DFT results

PdSe2O5 [C2/c, no. 15], at 300 K by r2SCAN+rVV10 → intragrain lattice thermal conductivity along a for a grain size of 100 nm 1.9 W m⁻¹ K⁻¹, intragranular κ_lat along the b axis (grain size 100 nm) 2.6 W m⁻¹ K⁻¹, κL along c in a single 100 nm grain 4.0 W m⁻¹ K⁻¹
CdIBr2 [P-1, no. 2] by r2SCAN+rVV10 → CBM effective mass 0.87 m_0
Mg2CdZnSe2S2 [Amm2, no. 38] by AM05 → theoretical band-gap energy 1.82 eV
ScAgNiGa [P-6m2, no. 187] by hybrid DFT (HSE06) (remark: doubtful: it includes the strain energy of another functional's geometry) → formation energy -0.43 eV/atom
Rb3Ce(AsO4)2 [P-3m1, no. 164] by r2SCAN+U → me* in the ab plane 10 m_0
double perovskite Sr2LuBiO6 (010) surface, 5.9 Å film by DFT (r2SCAN) → E_vac − E_CBM 3.63 eV
Ba2TbNbO6 [I4/m, no. 87] by hybrid DFT (HSE06) → net magnetic moment μ 0.60 μB/atom
Ag3Sn2Ge3P6 (211) surface [I-43m, no. 217], Ag-terminated, with 2 Sn beneath by DFT (r2SCAN) → electron work function 5.11 eV
Th2Mn12P7 [P-6], (11-20) surface by DFT (r2SCAN) → E_surf 1.55 J/m2
HfNiCuIn [F-43m, no. 216], -2% biaxial strain in the (001) plane by DFT (r2SCAN) → theoretical band-gap energy 0.00 eV
TiSi2(010) [Cmcm]/tetragonal BaMoO4(001) junction by r2SCAN+rVV10 (remark: this method failed a lab check: work of separation) → ideal work of separation (W_sep) 1.41 J/m2
amorphous In₂O₃-SnO₂-ZnO (37.6 mol% ZnO and 21.2 mol% In₂O₃, balance SnO₂) by r2SCAN+rVV10 (remark: a learned potential made the glass) → density (d) 6.473 g/cc, Young's modulus 110.707 GPa, mean coordination of the cations 5.326, avg. bond length 2.084 Å, energy of formation ΔEf -1.717 eV/atom
B6As (boron subarsenide) [R-3m, no. 166] by hybrid DFT (HSE06) → theoretical band-gap energy 3.40 eV [experiment: band gap 3.37 eV (294 K, photoluminescence)]
TiRhBe2 [Fm-3m, no. 225] by DFT (r2SCAN) → net magnetic moment μ 0.00 μB/atom
La2Sc2Ge2C [I4/mmm, no. 139] by DFT (r2SCAN) → g(EF) 0.087 per eV per atom
MoCr2B4 [Immm, no. 71] by DFT (r2SCAN) → n(Mo 4d) per atom summed over filled states 5.1, band center ε_4d − EF of occupied Mo states -4.44 eV, n(Cr 3d) per atom summed over filled states 5.1, band center ε_3d − EF of occupied Cr states -2.59 eV, n(B 2p) per atom summed over filled states 2.5, band center ε_2p − EF of occupied B states -5.67 eV